Li2(N3)Cl (space group P42/mmc, No. 131); GGA-PBE; net spin moment 0.0 μ_B/atom
rosiaite-type calcium metaantimonate; r²SCAN; mean atomic volume 13 A^3/atom; vs lab value: volume = 13.27 Å³/atom (294 K, diffraction)